Experiment gives CuS2 (pyrite, Pa-3) a band gap of 0 eV (a metal, no gap). r2SCAN predicts that CuS2 (C2/m) has a calculated band-gap energy of 0.0 eV. r2SCAN predicts that Cu₄Zr₃Ge₄ (Immm) has a calculated band-gap energy of 0.0 eV. mTASK gives Lu₂OS₂ (P2₁/c) a calculated band-gap energy of 4.3 eV. r2SCAN predicts that Bi₃Sc₁₀Te₃ (P6̄2m) has a calculated band-gap energy of 0.0 eV. HISS predicts that Au₃RbSi (R3m) has a calculated band-gap energy of 0.3 eV. HSEsol gives CoRb₃H₆ (Fm3̄m) a calculated band-gap energy of 4.4 eV. HSE06 predicts that Ba2MgSbO6 (R-3m) has a calculated band-gap energy of 0.0 eV. r2SCAN+rVV10 predicts that Mn₂GeCl₆ (C2/m) (↑↑↓↓ spin order) has a calculated band-gap energy of 3.4 eV. PBEsol gives NbTaSc₂N₄ (R3m) (periodic 1/1 multilayer) a calculated band-gap energy of 0.0 eV. HSE06 gives Mn₂MgNa₂O₆ (C2/m) a calculated band-gap energy of 3.8 eV. PBEsol gives PbZr₂Ba₃O₉ (P3̄m1) a calculated band-gap energy of 2.9 eV. vdW-DF-cx predicts that As₈SeS₅Te₆ (Pm) has a calculated band-gap energy of 0.3 eV. HSE06 gives VBaO₃ (P2₁/m) a calculated band-gap energy of 2.4 eV. HSE06 gives SnMnI₄ (C2/m) a calculated band-gap energy of 2.6 eV. HSE06 predicts that Rh₅Nb (Cmmm) has a calculated band-gap energy of 0.0 eV. LDA predicts that TiGeO₄ (I4̄m2) has a calculated band-gap energy of 2.3 eV. Experiment gives Cd0.5Zn0.5Se (alloy, F-43m) a band gap of 2.1 eV (experimental value quoted from Adachi's 2009 compilation). evGW0@r2SCAN gives ordered Cd₀.₅Zn₀.₅Se (I4̄2d) a calculated band-gap energy of 2.1 eV. HSE06 predicts that RuHgCl₆ (C2/m) has a calculated band-gap energy of 2.1 eV. HSE06 predicts that TaAlCl₈ (C2/m) has a calculated band-gap energy of 3.9 eV. HSE06+D3 gives In₂HgCu₂S₅ (Cm) a calculated band-gap energy of 0.9 eV. PBEsol predicts that Ti₆N₆TeS₂ (P3̄1m) has a calculated band-gap energy of 0.0 eV. HSE06+D3(BJ) gives W2As2Se (R-3m) a calculated band-gap energy of 0.0 eV. HSE06 gives Ac4SeS5 (Immm) a calculated band-gap energy of 1.9 eV. r2SCAN predicts that a (110)-oriented film of InCuRhZr (thickness ~9 Å, Au replacing the outermost Cu atoms) has a calculated band-gap energy of 0.0 eV. HSE06 gives PaSiO₄F (C2/m) a calculated band-gap energy of 4.6 eV. r2SCAN+rVV10 predicts that CsGeP (P6₃mc) has a calculated band-gap energy of 0.4 eV. WC gives AlScY₂S₆ (R3) a calculated band-gap energy of 1.8 eV. r2SCAN gives PdY₂Ge (Amm2) a calculated band-gap energy of 0.0 eV. r2SCAN gives Ag3Zn12Al (P4/mmm) a calculated band-gap energy of 0.0 eV. r2SCAN predicts that GaZnCu₂Sc₄ (R3̄m) has a calculated band-gap energy of 0.0 eV. r2SCAN predicts that FeRh2Pt9 (P4/mmm) has a calculated band-gap energy of 0.0 eV. HSE06 gives ordered Mg₀.₅Cd₀.₅Br₂ (R3̄m) a calculated band-gap energy of 4.5 eV.